We ran MACE-MPA-0 (machine-learned potential) on monoclinic Li3POSe3 (Cm) and found that its mean atomic volume is 19.9 Å³/atom.

We ran r2SCAN+D3(BJ) on a sheet of monoclinic RhSbSe4 (C2/m) (number of layers: 2) and found that its surface EA is 4.95 eV.

We ran r2SCAN+rVV10 on AlB2(0001) (P6/mmm) on a Cu3VSe4(110) (P-43m) substrate and found that its shortest nearest-neighbour distance across the interface is 2.10 Å and its interface dipole barrier is 0.36 eV.

We ran r2SCAN on tetragonal Ir5GaAl4 (P4/mmm) and found that its electronic density of states N(EF) with SO coupling is 0.20 per eV per atom.

When monoclinic SrPdO3 (C2/c) is calculated with r2SCAN, the total magnetic moment per atom is 0.00 μB per atom.

We ran r2SCAN on HfCoNiGa (F-43m) and found that its d ln M/d ln V is 0.68 and its inverse volume compressibility is 170 GPa.

We ran r2SCAN+rVV10 with HSE06 band edges on Mg on Na's site in K3Na2SnP3 (Cmce) (site 8d at 0.24 0 0, in the growth that favours it most) (remark: further charges may be stable) and found that its formation energy (EF = Eg/2) is 0.19 eV.

When orthorhombic In2Te3 (Imm2) is calculated with B3LYP, the unit-cell parameter a is 4.525 Å, the unit cell dimension b is 13.703 Å and the lattice parameter c is 6.579 Å.

When trigonal Hf2W7 (P-3m1) is calculated with MVS, the calculated band gap is 0.00 eV.

We ran r2SCAN on La3Tm (Pm-3m) (remark: 4f moments left out) and found that its total magnetic moment per atom is 0.00 μB per atom.

When orthorhombic Sc2NiRhAl4 (Amm2) is calculated with r2SCAN, the plasma energy ħω_p is 3.90 eV, the root-mean-square Fermi velocity is 4.02 ×10⁵ m/s, the ρλ is 14.2 ×10⁻¹⁶ Ω m², the smallest intraband plasma frequency is 3.10 eV, the highest plasma frequency ωp in any direction is 4.60 eV and the resistivity–mean free path product along the best axis is 11.0 ×10⁻¹⁶ Ω m².

We ran r2SCAN+rVV10 on C7H12ClO6P (P-1) and found that its mean atomic volume is 9.0 Å³/atom.

We ran r2SCAN on tetragonal Nb3Fe2 (P4/mmm) and found that its formation enthalpy is 0.07 eV per atom.

When Ca4Po3Te (Pm-3m) (+3.6% biaxial strain in the (001) plane) is calculated with PBEsol, the strain energy is 21.94 meV atom⁻¹ and the average in-plane stress (tensile positive) is 2.693 GPa.

When wurtzite InSb (-1.5% (0001) biaxial strain) is calculated with PET-OMAD-S (machine-learned potential) (remark: without LO-TO splitting), the highest-frequency Γ mode without LO–TO splitting is 178 1/cm. In the lab, unstrained InSb (F-43m) shows a highest zone-centre phonon of 179.5 cm⁻¹ (300 K, THz-TDS and far-FTIR reflectivity).

We ran r2SCAN on tetragonal CoAl2 (P4/mmm) and found that its reflectance at a wavelength of 450 nm is 34 %, its reflectance at a wavelength of 550 nm is 29 %, its reflectance at a wavelength of 633 nm is 30 % and its reflectance at a wavelength of 650 nm is 32 %.